Computed values

When YMg₁₄Bi (Amm2) is calculated with r2SCAN meta-GGA, the plasma frequency is 3.91 eV, the rms Fermi velocity is 5.95 ×10⁵ m/s, the resistivity times mean free path is 20.9 ×10⁻¹⁶ Ω m², the lowest plasma frequency is 3.04 eV, the highest plasma frequency is 4.35 eV and the resistivity times mean free path along best axis is 17.2 ×10⁻¹⁶ Ω m².
When Au₃Al (Pmmn) is calculated with r2SCAN meta-GGA, the states at Fermi level with spin-orbit coupling is 0.28 per eV per atom.
We ran r²SCAN shifted to the HSE06 gap on henmilite Ca₂Cu[B(OH)₄]₂(OH)₄ (P-1) and found that its refractive index at 589 nm (at 7° from b) is 1.56, its refractive index at 589 nm (at 35° from c) is 1.59 and its refractive index at 589 nm (at 38° from a) is 1.60.
When Zr₂TiAgO (P4/mmm) is calculated with r2SCAN meta-GGA, the plasma frequency is 3.26 eV, the rms Fermi velocity is 3.34 ×10⁵ m/s, the resistivity times mean free path is 16.6 ×10⁻¹⁶ Ω m², the lowest plasma frequency is 2.52 eV, the highest plasma frequency is 3.57 eV and the resistivity times mean free path along best axis is 14.5 ×10⁻¹⁶ Ω m².
When a (40-1)-oriented InCr₅Se₈ surface (Cm) (outermost layer 2 Se, subsurface Cr and CrSe) is calculated with r2SCAN meta-GGA, the work function is 5.25 eV.
We ran r2SCAN meta-GGA on SrPtZnGa (R3m) and found that its elastic constant (C11) is 154 GPa, its elastic constant (C12) is 75.6 GPa, its elastic constant (C13) is 26.7 GPa, its elastic constant (C33) is 90.5 GPa, its elastic constant (C44) is 14.8 GPa and its elastic constant (C14) is -1.3 GPa.
When a Sc–Be defect pair (ScSi–BeSi) in 4H-carborundum is calculated with HSE06 hybrid DFT (remark: Be_Si–Sc_Si(+1) can rearrange into a lower defect; Be_Si–Sc_Si can rearrange into a lower defect), the binding energy (positive if they attract) (Fermi level at the valence band's top) is 1.39 eV.
When a Si antisite on the Mg site (SiMg) in MgSiAsP (Cc) is calculated with r²SCAN with HSE06 band edges, the zero phonon line (hole capture at charge +1) is 1.22 eV, the relaxation energy (hole capture at charge +1) is 0.37 eV, the mean phonon energy (hole capture at charge +1) is 31 meV, the lower bound on the Huang Rhys factor (hole capture at charge +1) is 11.9, the classical barrier to nonradiative capture (hole capture at charge +1) is 0.49 eV and the emission peak if radiative (hole capture at charge +1) is 0.85 eV.
We ran r2SCAN meta-GGA on MgCr₂V₂S₈ (Imm2) and found that its bulk over shear modulus is 2.47, its longitudinal sound speed is 5.56 km/s, its transverse sound speed is 2.85 km/s, its mean sound speed is 3.19 km/s, its Debye temperature is 358 K and its minimum lattice thermal conductivity is 0.89 W/(m K).
When Ta3Fe8Al (P3m1) is calculated with r²SCAN with spin–orbit coupling, the magnetic hardness parameter is 0.98, the bound on the energy product is 267 kJ/m³ and the spin magnetisation is 1.16 T.
When H2GaCl5 (P1) is calculated with r²SCAN+D3(BJ), the volume is 23.1 Å³ per atom.
When NbCoRhZn (F-43m) is calculated with r2SCAN meta-GGA, the unscreened plasma energy of free electrons is 2.46 eV, the lowest plasmon is 15.36 eV, the sunlight absorbed by an opaque piece is 45 %, the daylight through a 10 nm film is 15 % and the mean interband ε2 from 800 to 2500 nm is 29.
We ran HSE06 hybrid DFT on H on the O site (HO) in a-Al₂SiO₅ (remark: this method missed its lab check; a learned potential made the glass; HSE06 spreads holes too much in silica; only 3 of 6 sites gave a value; often inside a band) and found that its standard deviation over sites of the vertical level above valence band (charge 0 to -1) is 0.31 eV.
We ran r2SCAN meta-GGA on SrCaZnIn (F-43m) and found that its shear modulus is 19.2 GPa, its Young's modulus is 48.2 GPa, its Poisson ratio is 0.26, its density is 4.39 g/cm³, its hydrostatic bulk modulus is 33.4 GPa and its universal anisotropy index is 1.7.
When D03 Mn3Ga (Fm-3m) is calculated with DFT-LDA (remark: not the ground state; doubtful), the energy of formation is -0.02 eV per atom.
We ran HSE06 hybrid DFT on C₂H₆N₂O (P2₁2₁2₁) and found that its calculated band gap is 6.63 eV.
We ran r²SCAN+U on NiIn₂TiO₆ (R3) and found that its quadrupole coupling size (Ti) is 8.85 MHz and its highest NQR line (Ti) is 1.90 MHz.
We ran r2SCAN meta-GGA on a Ta–Sc defect pair (TaHf–ScHf) in ordered Hf₀.₅Zr₀.₅O₂ (Pc) (an ordered alloy) and found that its binding energy (positive if they attract) (Sc_Hf(0) + Ta_Hf(+1) → Sc_Hf–Ta_Hf(+1)) is 0.08 eV, its binding energy (positive if they attract) (Sc_Hf(-1) + Ta_Hf(+1) → Sc_Hf–Ta_Hf(0)) is 0.20 eV and its binding energy (positive if they attract) (Sc_Hf(-1) + Ta_Hf(0) → Sc_Hf–Ta_Hf(-1)) is 0.04 eV.
We ran HSE06 hybrid DFT on HfTiNbAu (P4mm) and found that its lowest optical phonon at the zone centre (negative if imaginary) is 100.2 cm⁻¹.
We ran r2SCAN meta-GGA on Hf₁₀RuSb₅ (I422) and found that its nearest neighbours (Hf–Hf) is 2.79 Å, its nearest neighbours (Ru–Sb) is 2.79 Å, its nearest neighbours (Hf–Ru) is 2.86 Å and its nearest neighbours (Hf–Sb) is 2.89 Å.
When a random solid solution of Ga₁.₅Al₀.₅O₃ (R-3c) is calculated with HSE06 hybrid DFT, the calculated band gap with spin-orbit coupling is 5.23 eV, the calculated least direct gap is 5.47 eV and the calculated gap bowing is 1.55 eV. In the lab, Ga1.5Al0.5O3 (alloy, monoclinic beta, C2/m) shows a band gap of 5.15 eV (film, XPS energy loss onset).
When CuTaO3 (C2/m) is calculated with r²SCAN with spin–orbit coupling (remark: The undoped crystal's own electrons and holes change the coefficient by 10 μV/K or more up to 10¹⁸ per cm³ at 900 K, and the second set's often at heavier doping and lower temperature too. Those values hang on the gap, and on giving electrons and holes the same relaxation time. r2SCAN usually makes a gap too narrow. HSE06 gives these bands a gap of 2.84 eV; The holes are so heavy that they may hop rather than move in bands, which the calculation assumes), the undoped Seebeck coefficient (900 K) is -634 μV/K.
When electron transport in La₂AuAs₂O (C2/m) is calculated with HSE06 with spin–orbit coupling, the Seebeck coefficient at 300 K (doping 1e+18 per cm³) is -447 μV/K, the Seebeck coefficient at 300 K (doping 1e+19 per cm³) is -260 μV/K, the Seebeck coefficient at 300 K (doping 1e+20 per cm³) is -111 μV/K and the Seebeck coefficient at 300 K (doping 1e+21 per cm³) is -32 μV/K.
We ran HSE06 with spin–orbit coupling on the In₀.₁₈₇₅Al₀.₈₁₂₅P/AlAs₀.₃₁₂₅P₀.₆₈₇₅ heterojunction, (110) orientation, at the in-plane lattice constant of GaP and found that its electron barrier from the first layer into the second is -0.045 eV, its hole barrier from the first layer into the second is -0.055 eV, its calculated first layer's gap is 1.975 eV and its calculated second layer's gap is 1.875 eV.
When Ru2Ge3 (Pbcn) is calculated with r²SCAN with spin–orbit coupling (remark: The undoped crystal's own electrons and holes change the coefficient by 10 μV/K or more up to 10¹⁸ per cm³ at 600 K and up to 10¹⁹ at 900 K, and the second set's often at heavier doping and lower temperature too. Those values hang on the gap, and on giving electrons and holes the same relaxation time. In the DFT code and without spin-orbit coupling, HSE06 gives these bands a gap of 0.87 eV), the undoped Seebeck coefficient with scattering by density of states (300 K) is 876 μV/K, the undoped Seebeck coefficient with scattering by density of states (600 K) is 440 μV/K and the undoped Seebeck coefficient with scattering by density of states (900 K) is 297 μV/K.
We ran r²SCAN with HSE06 band edges on a Na vacancy defect (VNa) in NaW₂O₅(AsO₄) (P2₁2₁2₁) (in the growth that favours it most) and found that its formation energy with Fermi level in mid gap is 1.66 eV.
We ran r2SCAN meta-GGA on AgGa₃Al₂ (C2/m) and found that its plasma frequency is 7.16 eV, its rms Fermi velocity is 10.0 ×10⁵ m/s, its resistivity times mean free path is 10.3 ×10⁻¹⁶ Ω m², its lowest plasma frequency is 6.48 eV, its highest plasma frequency is 7.96 eV and its resistivity times mean free path along best axis is 8.85 ×10⁻¹⁶ Ω m².
When InGa₅N₆ (P3m1) is calculated with BLYP+D3 (remark: doubtful: it includes the strain energy of another functional's geometry), the energy of formation is -0.52 eV per atom.
We ran DFT (PBEsol) on cinnabar-type mercury monoxide and found that its lowest optical phonon at the zone centre (negative if imaginary) is 35.61 cm⁻¹, its mean electronic relative permittivity is 5.979, its mean lattice thermal conductivity at 300 K is 1.094 W/(m K), its lattice thermal conductivity across the c axis at 300 K is 0.744 W/(m K), its lattice thermal conductivity along the c axis at 300 K is 1.793 W/(m K) and its mean lattice thermal conductivity at 300 K with a single isotope of each element is 1.097 W/(m K).
When TlUO₂(HSeO₃)(SeO₃) (P2₁/c) is calculated with r2SCAN meta-GGA, the nearest neighbours (H–O) is 0.99 Å, the nearest neighbours (Se–O) is 1.68 Å, the nearest neighbours (U–O) is 1.79 Å and the nearest neighbours (Tl–O) is 2.79 Å.
When magnesium zirconium trioxide (MgZrO₃) (R3c) is calculated with r2SCAN meta-GGA, the volume is 11.5 Å³ per atom.
We ran optB86b-vdW on HfNi2Si2 (I4/mmm) and found that its energy of formation is -0.76 eV per atom.